Calculated properties

lanthanum scandium oxide La₃ScO₆ (R-3)
functional: r2SCAN+U ΔSCF, scaled to measurement
est. first 4f-to-5d transition energy of Ce(III) in absorption: 3.03 eV

calcio-olivine (Ca₂SiO₄)
functional: r2SCAN+U ΔSCF, scaled to measurement
est. first 4f-to-5d transition energy of Ce(III) in absorption: 2.63 eV

barium indium iodide BaInI₃ (Pnma)
functional: r2SCAN+U ΔSCF, scaled to measurement
est. first 4f-to-5d transition energy of Ce(III) in absorption: 3.09 eV

Li₂CaMgAl₂N₄ (P-1)
functional: PBEsol ΔSCF, scaled to measurement
est. first 4f-to-5d transition energy of Ce(III) in absorption: 1.83 eV